{"formula": "Sr3GeTe4", "sg": "Pmn2_1", "xc": "r2SCAN with spin–orbit coupling", "r2SCAN-calculated gap including spin-orbit effects [eV]": 1.67}
{"formula": "Zr3ZnO", "sg": "Cmcm", "case": "(001) surface, ZrZn-terminated, with Zr beneath", "xc": "r²SCAN", "WF [eV]": 3.81}
{"formula": "YPt2In", "sg": "P6_3/mmc", "xc": "r²SCAN", "superconducting energy gap [meV]": 0.059, "London penetration depth λ_L [nm]": 49, "superconducting coherence length [nm]": 1300, "electronic heat capacity coefficient renormalised by electron-phonon coupling [mJ/(K² mol of formula units)]": 8.2, "sum of the spin-up and spin-down DOS at the Fermi energy [per eV per atom]": 0.60, "unscreened plasma energy ħω_pl [eV]": 4.8}
{"formula": "LiMgAsO4", "sg": "Cmcm", "xc": "r2SCAN shifted to the HSE06 gap", "index of refraction for a-polarized light (589 nm)": 1.70, "refractive index at 589 nm for light polarized along b": 1.73, "n (E ∥ c, λ = 589 nm)": 1.72}
{"formula": "HfGa", "sg": "Pbcm", "xc": "r²SCAN", "electronic density of states N(E_F) with SO coupling [per eV per atom]": 0.41}
{"formula": "Rh3CuB2", "sg": "Ibam", "xc": "r²SCAN", "occupation n_4d per Rh atom": 8.2, "centroid of the occupied Rh 4d PDOS (E_F = 0) [eV]": -3.08, "occupation n_3d per Cu atom": 9.7, "centroid of the occupied Cu 3d PDOS (E_F = 0) [eV]": -2.93, "occupation n_2p per B atom": 2.4, "centroid of the occupied B 2p PDOS (E_F = 0) [eV]": -4.56}
{"formula": "SrLa2Y2Al2SiO12", "sg": "I4_1/acd", "case": "(211) surface", "xc": "r²SCAN", "specific surface energy [J/m2]": 1.58}
{"formula": "film of Au(100) on Y2GeO5(10-1)", "xc": "r2SCAN+rVV10 with HSE06 band edges", "remark": "this method failed a lab check: a barrier's change between two metals on one substrate", "n-SBH [eV]": 2.67, "p-SBH [eV]": 3.19}
{"formula": "scandium digermanide", "sg": "I4_1/amd", "xc": "r²SCAN", "R(450 nm) [%]": 53, "R(550 nm) [%]": 54, "R(633 nm) [%]": 60, "R(650 nm) [%]": 61}
{"formula": "HfZrW4", "sg": "F-43m", "xc": "r²SCAN", "Im ε_inter at ħω = 0.5 eV": 15, "Im ε_inter at ħω = 0.75 eV": 21, "Im ε_inter at ħω = 1 eV": 29, "Im ε_inter at ħω = 1.25 eV": 30, "Im ε_inter at ħω = 1.5 eV": 32, "Im ε_inter at ħω = 2 eV": 31}
{"formula": "PdPt3", "sg": "I4/mmm", "case": "(112) surface", "xc": "r²SCAN", "specific surface energy [J/m2]": 1.66}
{"formula": "NaNiAsO4", "sg": "R-3", "xc": "r2SCAN+U", "c_v at 298 K [J/g·K]": 0.601}
{"formula": "InAlO3", "sg": "Pnma", "xc": "r²SCAN", "formation energy from the elements [eV per atom]": -2.53}
{"formula": "PbZnSe2", "sg": "Pmc2_1", "xc": "GGA-PBEsol", "remark": "without LO-TO splitting", "highest-frequency Γ mode without LO–TO splitting [cm^-1]": 218}
{"formula": "Co9Si4B2", "sg": "I-42m", "xc": "r²SCAN", "B–B nearest-neighbor distance [Å]": 2.08, "closest Co–B contact distance [Å]": 2.12, "closest Co–Si contact distance [Å]": 2.22}
{"formula": "LaBi3V4O16", "sg": "C222", "xc": "r²SCAN", "computed E_g [eV]": 3.08}
{"formula": "Hf2Ta6SiGe3", "sg": "C2", "xc": "r2SCAN-L", "computed E_g [eV]": 0.00}
{"formula": "Ca2Pt2Au", "sg": "Immm", "xc": "r²SCAN", "formation energy from the elements [eV per atom]": -0.95}
{"formula": "La5RuIn", "sg": "P4/mmm", "xc": "r²SCAN", "V_zz at the Ru nucleus [×10²¹ V/m²]": -2.51, "EFG asymmetry parameter η at the Ru site": 0.00, "magnitude of the Ru quadrupole coupling constant [MHz]": 27.9, "highest Ru NQR frequency [MHz]": 8.36, "V_zz at the In nucleus [×10²¹ V/m²]": -2.34, "EFG asymmetry parameter η at the In site": 0.00}
{"formula": "KSmO2", "sg": "R-3m", "xc": "r²SCAN", "formation energy from the elements [eV per atom]": -2.92}
{"formula": "CaTe3O8", "sg": "C2/c", "case": "V_O center, site 8f at 0.1 0.24 0.12", "xc": "r2SCAN with HSE06 band edges", "remark": "further charges may be stable; From another starting structure this defect rearranged the whole cell, so a lower form exists, its energies are upper limits, and its levels may be wrong", "FWHM at 300 K of the luminescence from electron capture by a centre of charge +2 [eV]": 0.70}
{"formula": "ferroelectric lithium niobate", "sg": "R3c", "lab value": "optical gap 3.95 eV (taking the gap as indirect, at an unstated temperature, by optical absorption, on a near-stoichiometric single crystal)", "xc": "an optimally tuned hybrid with spin-orbit coupling", "computed E_g [eV]": 5.45}
{"formula": "rhodonite (manganese metasilicate)", "sg": "P-1", "case": "at 300 K", "xc": "r2SCAN+U", "intragranular κ_lat along the a axis (grain size 100 nm) [W/(m·K)]": 1.6, "κ_L along b in a single 100 nm grain [W/(m·K)]": 1.6, "lattice thermal conductivity along the c axis within a single 100 nm grain [W/(m·K)]": 1.9}
{"formula": "Au3GaAl", "sg": "Pmmn", "xc": "r²SCAN", "partial DOS of Au 5d states at E_F per eV and Au atom": 0.072, "partial DOS of Ga 4s states at E_F per eV and Ga atom": 0.091, "partial DOS of Ga 4p states at E_F per eV and Ga atom": 0.34, "partial DOS of Al 3p states at E_F per eV and Al atom": 0.26}